First-principles data

Q: What does PBEsol give for orthorhombic Al1 B2 N3 (space group Cmc2₁, No. 36) (under an applied pressure of 12 GPa)?
A: The calculated energy gap is 3.9 eV.

Q: What does HSE06 give for monoclinic ordered MoAs₁.₅P₀.₅ (space group Cm, No. 8)?
A: The calculated energy gap is 0.0 eV.

Task: estimate the HSE06 result for trigonal ordered Si₀.₅Ge₀.₅ (space group P3m1, No. 156) (under an applied pressure of 6 GPa).
Answer: calculated energy gap 0.9 eV
Experiment gives Si0.5Ge0.5 (alloy, amorphous) an optical gap of 1.43 eV (film, hydrogenated a-Si,Ge:H, about 50 at.% Ge, magnetron sputtered, Tauc plot).

Q: What does r²SCAN give for monoclinic Cd3 Ga2 La2 (space group C2/m, No. 12)?
A: The calculated energy gap is 0.0 eV.

Q: What does r2SCAN+U give for YNi2F7 (space group P212121)?
A: The calculated energy gap is 4.8 eV.

Q: What does r2SCAN+rVV10 give for orthorhombic Al1 Mg1 Sb1 Te1 (space group Pmn2₁, No. 31)?
A: The calculated energy gap is 1.7 eV.

Task: estimate the r²SCAN result for Sr2AgAu2 (space group P4/mbm).
Answer: calculated energy gap 0.0 eV

Q: What does r2SCAN-L give for orthorhombic C2 N2 Nb1 V3 (space group Pmm2, No. 25)?
A: The calculated energy gap is 0.0 eV.

Q: What does HSE06 give for PtSn5Se4 (space group I4/mmm)?
A: The calculated energy gap is 0.0 eV.

Q: What does r²SCAN give for rhombohedral Cr2 S3 (space group R3̄c, No. 167)?
A: The calculated energy gap is 0.4 eV.
Experimentally, Cr2 S3 (phase not stated) has a band gap of 0.9 eV.

Task: estimate the G0W0 with spin-orbit coupling result for orthorhombic Br1 Cl3 Na2 Sn1 (space group Imm2, No. 44).
Answer: calculated energy gap 2.9 eV

Q: What does GW (G0W0@r2SCAN) give for cubic In5 La3 O12 (space group Ia3̄d, No. 230) (start: r²SCAN)?
A: The calculated energy gap is 4.1 eV.

Q: What does r2SCAN+rVV10 give for Ge3Cl5F (space group Cm)?
A: The calculated energy gap is 3.2 eV.

Task: estimate the r²SCAN result for rhombohedral Be17 Zr2 (space group R3̄m, No. 166).
Answer: calculated energy gap 0.0 eV

Q: What does revTPSS give for AgCd2GaS4 (space group Pmn21)?
A: The calculated energy gap is 1.2 eV.
As measured, AgCd2GaS4 (Pmn21) has a band gap of 2.28 eV (single crystal, 297 K, optical absorption edge).

Q: What does WC give for tetragonal ordered Hf₀.₇₅Zr₀.₂₅O₂ (space group P4̄m2, No. 115) (-3% (110) biaxial strain)?
A: The calculated energy gap is 4.1 eV.

Task: estimate the LDA result for CeIrSn3 (space group I4mm).
Answer: calculated energy gap 0.0 eV

Task: estimate the r²SCAN result for the (110) facet of tetragonal Al1 Ta2 W1 (space group P4/mmm, No. 123) (4.7 Å thick film).
Answer: calculated energy gap 0.0 eV

Task: estimate the r²SCAN result for BaCaZn (space group Cmcm).
Answer: calculated energy gap 0.0 eV

Task: estimate the r2SCAN+rVV10 result for orthorhombic Be2 S3 Zn1 (space group Cmc2₁, No. 36).
Answer: calculated energy gap 4.1 eV

Task: estimate the HSE06 result for trigonal Ba1 La1 O6 Pu1 (space group P3̄1c, No. 163).
Answer: calculated energy gap 3.3 eV

Task: estimate the HSE06 result for rhombohedral ordered Sr₀.₂₅Ca₀.₇₅CO₃ (space group R32, No. 155).
Answer: calculated energy gap 6.8 eV

Q: What does HSE06 give for Ruddlesden-Popper K₃Cu₂F₇?
A: The calculated energy gap is 2.6 eV.

Task: estimate the r2SCAN+rVV10 result for Sn2TeSe3 (space group Pm).
Answer: calculated energy gap 0.1 eV

Q: What does HSE06 give for monoclinic Al2 O7 Te2 (space group C2/c, No. 15)?
A: The calculated energy gap is 4.2 eV.

Task: estimate the r2SCAN+rVV10 result for trigonal Bi1 O6 Pb1 Pt1 (space group P312, No. 149) (+2.4% (0001) biaxial strain).
Answer: calculated energy gap 0.0 eV

Task: estimate the DD-RSH-CAM result for monoclinic Li1 Na1 Se3 Zr1 (space group C2/m, No. 12) (-1.6% (001) biaxial strain).
Answer: calculated energy gap 2.0 eV

Q: What does HSE06 give for BiScO4 (space group I-4m2)?
A: The calculated energy gap is 2.8 eV.

Task: estimate the r²SCAN result for monoclinic Li2 Mg1 O6 Rh2 (space group C2/m, No. 12).
Answer: calculated energy gap 0.0 eV

Task: estimate the HSE06 result for orthorhombic F4 Rb1 Y1 (space group Cmcm, No. 63).
Answer: calculated energy gap 8.3 eV

Q: What does HSE06 give for tetragonal In1 Ni4 Sb1 Sn2 (space group I4/mmm, No. 139)?
A: The calculated energy gap is 0.0 eV.

Q: What does HSE06 give for rhombohedral Br8 K3 Na3 Sn1 (space group R3̄m, No. 166)?
A: The calculated energy gap is 3.8 eV.